When rock-salt HfC (Fm-3m) is calculated with DFT (PBE), the density of states within about 0.2 eV of the Fermi energy is 0.141 states/eV per atom, the isotropic shear modulus μ (Hill approximation) is 184.7 GPa, the modulus of elasticity (Hill average) is 440.6 GPa, the elastic modulus C11 is 510.6 GPa, the elastic modulus C12 is 103.5 GPa and the elastic modulus C44 is 173.0 GPa. In the lab, HfC (Fm-3m) shows a shear modulus of 182 GPa (NaCl type, 298 K, sample density 11.94 g/cm3, not fully dense), a Young's modulus of 424.4 GPa (NaCl type, 298 K, sample density 11.94 g/cm3, not fully dense), a C11 of 500 GPa, a C12 of 114 GPa (B1 NaCl, 298 K) and a C44 of 180 GPa.
We ran hybrid DFT (HSE06) on thulium(III) sulfide (Tm₂S₃) (P2₁/m, #11) (remark: 4f levels left out) and found that its calculated min. direct gap is 1.98 eV.
When orthorhombic silicon disulfide (Ibam, #72) (biaxially strained by +2.4% in the (100) plane) is calculated with PBE+D3(BJ), the cell length a is 5.300 Å, the cell parameter along the b axis is 9.751 Å, the unit-cell parameter c is 5.655 Å, the calculated density is 2.095 g/cm3, the ⟨d_NN⟩ is 2.151 Å and the shortest S nearest-neighbour distance is 2.151 Å. In experiments on SiS2 (Ibam), a = 5.564 Å (structure determination, on the paper's own axes). In experiments on unstrained SiS2 (orthorhombic, Ibam), the density is 2.02 g/cm³.
When a sheet of HfSnS2Se2 (Cm) (1 layer) is calculated with DFT (LDA), the cleavage energy E_cl is 0.26 J m⁻².
We ran DFT (PBEsol) on elpasolite cesium sodium indium chloride ((001) biaxial strain, ε_∥ = +1.6%, ε_⊥ = 0) and found that its static dielectric constant is 9.9.
When a (112̄0) slab of AuAg (~7 Å thick, outermost Ag replaced by Pt) is calculated with DFT (PBEsol), the ⟨d_NN⟩ is 2.681 Å, the out-of-plane distance between the outermost atoms is 5.532 Å and the shortest interatomic distance between a substituted site and the remainder of the film is 2.642 Å.
When K₂Si₅S₁₁ (P1, #1) is calculated with DFT (r2SCAN), the net magnetic moment μ is 0.00 μ_B/atom.
When YCuOSe (P4/nmm) is calculated with DFT (r2SCAN), the high-frequency relative permittivity is 7.01.
When (BCl₃)(BI₃) (P6̄, #174) is calculated with r²SCAN+rVV10, the atomic volume is 34.2 Å^3/atom.
We ran r²SCAN+rVV10 on AlHSe (P2₁/c, #14) and found that its atomic volume is 17.1 Å^3/atom.
We ran DFT (PBEsol) on the (112̄0) face of GaAlN₂ (P3m1, #156) (9.4 Å thin film) and found that its surface energy γ is 2.15 J m⁻².
When Li₂Ca₃Al₇ (R3̄m, #166) is calculated with DFT (PBEsol), the logarithmic average phonon frequency ω_log is 23.0 meV and the λ⟨ω²⟩ is 232 meV².
When AgAl(SeO4)2 (C2/m) is calculated with DFT (r2SCAN), the enthalpy of formation is -1.17 eV atom⁻¹.
We ran DFT (r2SCAN) on ScRh3B (Pm-3m) and found that its lowest principal value of ρ_e-ph at 300 K from the r2SCAN functional is 27.82 μΩ·cm.
When Cd₂B₅O₉At·H₂O (P1, #1) is calculated with hybrid DFT (HSE06), the calculated min. direct gap is 3.89 eV.
When the (112̄0) face of In₃Ga₂AsSb₄ (R3m, #160) (6.8 Å thin film) is calculated with revPBE+D3(BJ), the calculated band gap E_g is 0.39 eV.
When RbCu2TaS4 (Ama2) is calculated with DFT (r2SCAN), the calculated E_P at the smallest direct gap is 0.01 eV.
When NaBiO₂ (Fdd2, #43) is calculated with hybrid DFT (HSE06), the calculated band gap E_g is 2.48 eV.
We ran DFT (PBEsol) on α-gallium (strained +5.4% in shear between [010] and [001]) and found that its calculated band gap E_g is 0.00 eV. When unstrained Ga (Cmce) is measured, the band gap is 0 eV (a metal, no gap).
When sulvanite-type copper tantalum selenide (P4̄3m, #215) is calculated with DFT (r2SCAN), the atomic volume is 22.7 Å^3/atom.
We ran DFT (PBEsol) on cubic SrF2 (Fm-3m) (-2.4% biaxial strain in the (001) plane, other dimensions held) and found that its lowest optical-branch frequency at the BZ center (negative for an imaginary mode) is 243.8 1/cm.
We ran rev-vdW-DF2 on Heusler LiAg₂Sn (Fm3̄m, #225) and found that its lowest optical-branch frequency at the BZ center (negative for an imaginary mode) is 85.11 1/cm.
When UCoB₄ (Pbam, #55) (treated as non-magnetic) is calculated with DFT (r2SCAN), the calculated density is 10.12 g/cm3, the cohesion energy is 6.28 eV atom⁻¹ and the density of states at the Fermi level is 0.885 per eV per atom.
We ran DFT (r2SCAN) on BeSiAs₂ (Pmc2₁, #26) and found that its calculated density is 4.10 g/cm3, its decomposition energy (negative if stable) is 16 meV per atom and its cohesion energy is 3.83 eV atom⁻¹.
When beryllium (Be) (P6₃/mmc, #194) ([0001] axis strained uniaxially by +1.2%) is calculated with DFT (r2SCAN) (remark: doubtful), the electron-phonon resistivity at 300 K is 3.3 μΩ·cm. In experiments on unstrained Be (P63/mmc), the resistivity is 4 μΩ cm (298 K, conductivity).
When the (11-20) surface of GaAlP2 (P3m1) (7.7 Å film) is calculated with HSE06@PBE, the surface electron affinity (EA) is 3.65 eV.
We ran DFT (r2SCAN) on NbMoS₄ (P6̄m2, #187) and found that its optical transmission window width above the lowest-energy plasmon is 0.17 eV, its bandwidth of hyperbolic dispersion is 0.29 eV, its metric chroma (C*) is 9, its CIE L* is 66, its color coordinate a* is 0.00 and its CIELAB b* is -9.
We ran r²SCAN+rVV10 on thallium indium disulfide-II and found that its electron DOS mass is 0.58 m0, its minimum directional electron effective mass is 0.19 m0, its heaviest principal electron mass is 0.32 m0, its CB to CB+1 separation ΔE at the CBM k-point is 1.60 eV, its valence-band DOS effective mass is 1.00 m0 and its effective hole mass m_h* along the direction of smallest mass is 0.14 m0.
When Fe₃Ag (Pm3̄m, #221) is calculated with DFT (PBEsol), the enthalpy of formation is 0.35 eV atom⁻¹.
When Rb₂ZrV₂O₈ (P3̄, #147) is calculated with DFT (r2SCAN), the calculated density is 3.29 g/cm3, the decomposition energy (negative if stable) is 11 meV per atom and the cohesion energy is 5.83 eV atom⁻¹.
When NiCuBe2 (P4/mmm) is calculated with DFT (r2SCAN) (remark: the magnetic order is undecided), the largest atom-resolved magnetic moment is 0.26 μB, the μ_0M_s is 0.00 T, the absolute spin polarisation at the Fermi level is 0.0 % and the energy by which FM order is favored over the best competing order is -2.5 meV per magnetic atom.
When BaCrCl4 (I4/mcm) is calculated with r²SCAN+rVV10, the atomic volume is 27.9 Å^3/atom.